Computed values

formula & space group & system & functional & remark & result & lab value \\
\hline
tetragonal La5GaSe4 & #87 & S substituting for Se, 1 in every 12 substituted & PBEsol & - & electronic density of states near the Fermi level (within about 0.4 eV) 0.515 states/eV per atom & - \\
B2Al3P3Sb2 & R3m & - & PBEsol & without LO-TO splitting & maximum zone-center phonon frequency (no LO-TO splitting) 679 cm⁻¹ & - \\
trigonal SrMgZnF6 & #163 & conduction electrons & r2SCAN+SOC & - & thermoelectric power at 600 K and a carrier density of 1e+18 cm⁻³ -504 μV K⁻¹; thermoelectric power at 600 K and a carrier density of 1e+19 cm⁻³ -309 μV K⁻¹; thermoelectric power at 600 K and a carrier density of 1e+20 cm⁻³ -136 μV K⁻¹ & - \\
monoclinic Rb2CePa2Te6 & #12 & - & r2SCAN+rVV10 & - & average volume per atom 42 Å³/atom & - \\
tetragonal TiCoAl5 & #123 & - & SCAN & - & average volume per atom 15 Å³/atom & - \\
monoclinic NaAg5F8 & #5 & - & r²SCAN & - & electric field gradient Vzz at Na -0.75 ×10²¹ V/m²; Na-site field-gradient asymmetry parameter 0.16; unsigned quadrupole coupling constant (QCC) of Na 1.90 MHz; highest nuclear quadrupole resonance frequency of sodium 0.953 MHz & - \\
monoclinic BaAl2O4 & #5 & -3.6% axial strain along [001] at fixed cross-section & PBEsol & doubtful & elastic strain energy 10.47 meV per atom & - \\
monoclinic BiInS3 & #11 & (010) plane strained biaxially by +0.8% & r²SCAN & without LO-TO splitting & maximum zone-center phonon frequency (no LO-TO splitting) 298 cm⁻¹ & - \\
layered perovskite K2SrTa2O7 & - & - & PBEsol & - & average volume per atom 14 Å³/atom & volume = 14.42 Å³/atom (diffraction) \\
monoclinic C16H14Cl2N2O2 & #14 & - & r2SCAN+rVV10 & - & enthalpy of formation -0.2 eV per atom & - \\
cubic LiCa4B3N6 & #229 & - & r²SCAN & - & bulk modulus B 92 GPa & - \\
chalcopyrite ZnSiSb2 & - & Sb antisite on the Si site & HSE06 & - & donor level (+/0) above Ev 0.92 eV; donor level (+/0) below Ec 0.26 eV; acceptor level (0/-) above Ev 1.14 eV; acceptor level (0/-) below Ec 0.03 eV & - \\
2D heterostructure SrFI/ZrNBr & - & - & r2SCAN+rVV10 with HSE06 band edges & this method failed a lab check: barrier for holes & VBO (ZrNBr − SrFI) 0.189 eV & - \\
HfTiS4 & C2/m & - & HSE06+SOC & - & S (undoped, 600 K) 115 μV K⁻¹; S (undoped, 900 K) 101 μV K⁻¹ & - \\
B1 MgO(100) with a cubic CsH(100) overlayer & - & - & r2SCAN+rVV10 & - & work of separation 0.297 J m⁻²; smallest cross-interface atomic separation 2.23 Å; dipole potential step across the interface -1.36 eV & - \\
monoclinic FeP2O6 & #15 & - & r2SCAN+U & - & Neel temperature 11 K; mean-field transition temperature TMF 17 K; Weiss constant θ 5.4 K; magnon bandwidth 3.7 meV; highest magnon speed 0.50 km s⁻¹; slowest spin-wave velocity vsw 0.39 km s⁻¹ & - \\